Computed values

At the PBE0@PBE level, GaBPSb (P3m1) shows a calculated band gap of 1.90 eV.
At the PBE0@PBE level, ordered In₀.₅Al₀.₅P (P3m1) (keeping the GaAlP₂ lattice) shows a calculated smallest direct gap of 3.431 eV. When In0.5Al0.5P (alloy, F-43m) is measured, the smallest direct gap is 2.61 eV (film, 6e+17 carriers per cm³, p-type cladding layer in laser structure, photoreflectance).
According to r2SCAN, WS2, doped with 10^20.6 cm⁻³ Nb, grown at 675 °C with anion share 0.1 has a log10 of the holes per cm³ of 20.60 and a supersaturation of 0.333 eV.
At the r2SCAN+rVV10 level, RbBaInTe₃ (Cmcm) shows a calculated band gap of 0.95 eV.
At the r2SCAN+U level, Ni₃MnO₄ (C2/m) shows a volume of 9.6 Å³ per atom.
At the PBEsol level, hcp Y (P6₃/mmc) shows a density of 4.721 g/cm³, a mean distance to the nearest neighbour of 3.482 Å, a lattice constant a of 3.593 Å, a lattice constant c of 5.593 Å and a mean distance from the Y site to its 12 nearest neighbours of 3.538 Å. Experimentally, it has a density of 4469 kg/m³ (293 K) and a = 3.65, c = 5.741 Å (hcp, 298 K).
According to PBEsol, the neutral Na vacancy in O3-type NaCoO₂ (28 atoms/cell) has a net spin moment of the cell of 1.002 μB and a largest spin moment on one atom of 0.129 μB.
According to r2SCAN+U, RbFeOF₂ (Cm) has a largest atomic moment of 3.82 μB, a magnetisation of 0.00 T and a lead of parallel spins over the best other order of -253 meV per magnetic atom.
At the PBEsol level, InAlO₃ (R3m) (+2.4% equibiaxial strain in (0001)) shows a mean electron effective mass of 0.25 electron masses.
According to r2SCAN, Li2AgB2 (R-3m) has an energy above competing phases of 51 meV/atom and a states at Fermi level of 0.18 per eV per atom.
According to HSE06, CaAlAcO₄ (I4mm) has a calculated band gap of 4.48 eV.
According to PBEsol, hexagonal La2O3 (P-3m1) (-1% uniaxial strain along [11-20]) has a volume of 15.9 Å³ per atom. Experimentally, unstrained La2O3 (Ia-3) has a volume of 18.62 Å³/atom (diffraction).
According to derived from perturbation theory for the dielectric response (r2SCAN), ZrTi₂S₆ (P3̄1m) has a largest principal refractive index of 3.86 and a largest principal Born charge of Zr of 7.50 e.
According to PBE, pyrite-type ZnSe₂ has a density of 5.76 g/cm³, an energy above competing phases of 147 meV/atom and a cohesive energy of 2.45 eV/atom.
At the r2SCAN+U level, Cr₃TiO₆ (P1) shows a density of 4.99 g/cm³ and an energy above competing phases of 19 meV/atom.
At the r2SCAN level, SrRh (Pnma) shows a density of 5.77 g/cm³, a cohesive energy of 3.86 eV/atom and a states at Fermi level of 0.51 per eV per atom.